Simulation summary

At the r2SCAN level, orthorhombic Sr₂ZnNpS₅ in Cmc2₁ shows a hull distance of 17 meV/atom, a cohesive energy E_c of 4.62 eV per atom, a ρ of 4.88 g/cc and a SOC-corrected formation energy of -1.930 eV per atom.

At the HSE06+SOC level, the interface of InAs₀.₈₇₅P₀.₁₂₅ with In₀.₈₁₂₅Al₀.₁₈₇₅As₀.₁₂₅P₀.₈₇₅ grown on InAs₀.₂₅P₀.₇₅(001) shows a barrier height for electrons going from the first layer to the second layer of 0.595 eV, a barrier height for holes going from the first layer to the second layer of 0.439 eV, a computed energy gap of the first layer of 0.439 eV and a computed energy gap of the second layer of 1.47 eV.

According to r²SCAN+rVV10, rhombohedral Sc₃In₃UTe₈ in R3̄m has a mean atomic volume of 31.9 A^3/atom.

According to mBEEF, Ir substituting for Ga in wolframite-type GaTaO4 in P2/c (12.5% Ir) has a computed widest DOS gap near the Fermi level E_F of 2.119 eV and a computed ε(lowest unoccupied) − ε(highest occupied) of 2.119 eV. As measured, undoped GaTaO4 (P2/c) has a band gap of 4.61 eV (powder, diffuse reflectance).